| crystal | symmetry | case | expt. | method | remark | result |
|---|---|---|---|---|---|---|
| C2/c SrGeO3(10-1) grown on P21/m Zn3Mo2O9(10-2), coincidence cell 2 | - | - | - | r2SCAN+rVV10 | - | work of separation (WoS) 0.725 J/m2; minimum distance across the interface d_min 1.89 Å; interface dipole barrier -0.192 eV |
| MnPS3 | R-3, rhombohedral | - | - | r2SCAN+rVV10 | - | √⟨u_c²⟩ of Mn at 298 K 0.150 Å; √⟨u_⊥c²⟩ of Mn at 298 K 0.107 Å; √⟨u_c²⟩ of P at 298 K 0.113 Å; √⟨u_⊥c²⟩ of P at 298 K 0.085 Å; √⟨u_c²⟩ of S at 298 K 0.125 Å; √⟨u_⊥c²⟩ of S at 298 K 0.098 Å |
| Ca8Rh2Au | Cm | - | - | DFT (r2SCAN) | - | DOS at the Fermi level 0.51 per eV per atom |
| BaPdAu2 | R-3m, rhombohedral | - | - | DFT (r2SCAN) | - | size of the Pd NMR quadrupolar coupling C_Q 124 MHz; highest Pd NQR frequency 37.3 MHz |
| Ti2RhSi2 | P4/mbm, tetragonal | Ge substituting for Si (Ge_{Si}), 1 out of 12 | - | DFT (r2SCAN) | - | DOS near E_F (about ±0.4 eV) 0.507 states/eV per atom |
| IrSe2 | P21/c, monoclinic | non-spin-polarized | IrSe2 (Pnma): volume 19.35 Å³/atom (diffraction) | r2SCAN+rVV10 | - | atomic volume 21.1 Å^3/atom |
| V3W2Si3 | Ibam, orthorhombic | - | - | DFT (r2SCAN) | - | volume-normalised absorption cross-section of a small spherical particle in water over 400–700 nm 12 μm²/μm³; volume-normalised absorption cross-section of a small spherical particle in water over 700–1350 nm 4.0 μm²/μm³ |
| TeO2 | P-1, triclinic | (-111) face, O termination above O and TeO2 | - | r2SCAN+rVV10 | - | surface energy γ 0.45 J/m2 |
| Mg4CdS5 | I-4m2 | S on Cd's site | - | r2SCAN with HSE06 band edges | - | unpaired-electron count n_unp at a net charge of +2 0.00; unpaired-electron count n_unp at a net charge of +1 1; unpaired-electron count n_unp at a net charge of 0 0.00; unpaired-electron count n_unp at a net charge of -1 1; unpaired-electron count n_unp at a net charge of -2 0.00 |
| La2RhAg | P21/m | - | - | DFT (r2SCAN) | - | modulus of rigidity 10.2 GPa; elastic modulus (E) 28.6 GPa; Poisson ratio (ν) 0.41; D_calc 7.61 g/cm^3; bulk modulus 47.9 GPa; universal anisotropy factor A_U 4.8 |
| C16H13BrFN3O2S | P-1 | - | - | r2SCAN+rVV10 | - | size of the Br NMR quadrupolar coupling C_Q 544 MHz; highest Br NQR frequency 272 MHz; EFG V_zz (F) 27.0 ×10²¹ V/m²; EFG asymmetry parameter η at the F site 0.18 |
| La3NTeSe | P21/m, monoclinic | - | - | r2SCAN+rVV10 | - | C44 23.5 GPa; C55 17.2 GPa; C66 54.0 GPa; C15 -1.4 GPa; C25 -3.1 GPa; C35 -0.8 GPa |
| Nb2V4W5 | P-1, triclinic | - | - | DFT (r2SCAN) | - | interband contribution to ε_2 at 0.5 eV 107; interband contribution to ε_2 at 0.75 eV 54; interband contribution to ε_2 at 1 eV 35; interband contribution to ε_2 at 1.25 eV 29; interband contribution to ε_2 at 1.5 eV 28; interband contribution to ε_2 at 2 eV 25 |
| InPd4BiSb2 | Cm, monoclinic | chemically ordered, Cm | - | hybrid DFT (HSE06) | - | DOS near E_F (about ±0.4 eV) 0.349 states/eV per atom |
| CuMgInTe3 | C2221, orthorhombic | - | - | r2SCAN+rVV10 | - | D_calc 5.23 g/cm^3; energy relative to competing phases 17 meV/atom; cohesive energy of the solid 3.23 eV/atom |
| NbWSi4 | C2/m | - | - | DFT (r2SCAN) | - | C44 210 GPa; C55 187 GPa; C66 209 GPa; C15 -0.6 GPa; C25 -17.0 GPa; C35 53.4 GPa |
| Sr2AgGe | P21/m, monoclinic | - | - | DFT (r2SCAN) | - | C44 24.5 GPa; C55 16.3 GPa; C66 21.4 GPa; C15 -0.1 GPa; C25 0.7 GPa; C35 -1.1 GPa |
| Ca6Sn2NCl | Fm-3m, cubic | - | - | r2SCAN+rVV10 | - | EFG V_zz (Ca) -3.81 ×10²¹ V/m²; EFG asymmetry parameter η at the Ca site 0.00; size of the Ca NMR quadrupolar coupling C_Q 3.75 MHz; highest Ca NQR frequency 0.805 MHz; EFG V_zz (Sn) 0.00 ×10²¹ V/m²; EFG V_zz (N) 0.00 ×10²¹ V/m² |
| Fr2NaFeF6 | Fm-3m | - | - | r2SCAN+U | - | average spin moment m_s per Fe site including the moments it induces 5 Bohr magnetons |
| HfTiN | Pmn21 | - | - | DFT (r2SCAN) | - | EFG V_zz (Hf) 21.4 ×10²¹ V/m²; EFG asymmetry parameter η at the Hf site 0.28; size of the Hf NMR quadrupolar coupling C_Q 1747 MHz; highest Hf NQR frequency 371 MHz; EFG V_zz (Ti) 4.52 ×10²¹ V/m²; EFG asymmetry parameter η at the Ti site 0.79 |
| ZnGa3Al2 | P-1, triclinic | - | - | DFT (r2SCAN) | - | DOS at the Fermi level 0.34 per eV per atom |
| BiTeI | P3m1 | holes | - | HSE06 + SOC | - | thermoelectric power (TEP) at 900 K with doping of 1e+18 per cubic centimetre -15 μV/K; thermoelectric power (TEP) at 900 K with doping of 1e+19 per cubic centimetre 290 μV/K; thermoelectric power (TEP) at 900 K with doping of 1e+20 per cubic centimetre 224 μV/K; thermoelectric power (TEP) at 900 K with doping of 1e+21 per cubic centimetre 103 μV/K |
| Ac2SiI2 | R-3m, rhombohedral | - | - | r2SCAN+rVV10 | without LO-TO splitting | highest-frequency Γ mode without LO–TO splitting 259 1/cm |
| RhPd2Pt2 | R-3m, rhombohedral | - | - | DFT (r2SCAN) | - | mean imaginary part of the interband dielectric function from 800 to 2500 nm 71 |